Simulation summary

Calculations on Nb6VCr intermetallic (I4/mmm) with r²SCAN yield an unscreened plasma frequency of 5.37 eV, a r.m.s. Fermi speed of 4.09 ×10⁵ m/s, a product of resistivity and mean free path of 7.52 ×10⁻¹⁶ Ω m², an ωp,min of 4.33 eV, a maximum plasma frequency of 5.82 eV and a product of resistivity and electron mean free path along the most favourable axis of 6.28 ×10⁻¹⁶ Ω m².

With r2SCAN with spin–orbit coupling, we obtain for Co4Ni4Ir (I4/mmm) a MCA constant of -0.84 MJ/m³, a magnetic anisotropy energy (MAE) of -0.065 meV per magnetic atom and a net spin magnetization of 1.30 T.

Calculations on SiTe2 (P21/c) with r2SCAN+rVV10 yield a volume of 33.7 Å³ per atom.

With r²SCAN, we obtain for the calcium copper silicide CaCuSi (P-6m2) an interband contribution to ε2 at 3 eV of 3.3 and an interband contribution to ε2 at 5 eV of 6.7.

Calculations on the lanthanum magnesium rhodium silicide La2MgRh4Si3 (P-4m2) with r²SCAN yield a 3p orbital population per Si atom (occupied states) of 2.8 and a normalized first moment of the occupied Si 3p projected density of states about EF of -3.52 eV.

Calculations on Ca2La3Sb3O14 (R-3m) with HSE yield an electronic contribution to the dielectric constant of 3.74, a refractive index n of 1.93, a birefringence of 0.025, a R (below Eg) of 0.101 and an αe of 34.8 Å³ per formula unit.

Calculations on the lithium neodymium selenide LiNd5Se8 (I-4) with HSE (remark: 4f levels left out) yield a computed band gap Eg of 2.23 eV.

Experiment gives TaSi2 (P6422) a Debye temperature of 552 K (from elastic constants by resonant ultrasound spectroscopy). Calculations on tantalum disilicide (TaSi2) (Fddd) with r²SCAN yield a θD from the mean sound velocity of 511.5 K.

With r²SCAN, we obtain for bismuth selenide (Bi2Se3) (R-3m) (external pressure of 2 GPa) an electronic density of states near the Fermi level (within about 0.2 eV) of 0.174 states/eV per atom.

With GGA-PBEsol, we obtain for DyLuNi2Ga4 (Amm2) (remark: not the ground state) a magnetic moment of 0.62 μ_B/atom.

With r²SCAN, we obtain for boron subphosphide (B6P) (R-3m) a √⟨u²⟩ per Cartesian component for B at 0 K of 0.050 Å and a √⟨u²⟩ per Cartesian component for P at 0 K of 0.038 Å.

Calculations on the yttrium silicide Y2Si (P-62m) with r²SCAN yield a minimum yttrium–silicon bond distance d_min of 2.92 Å.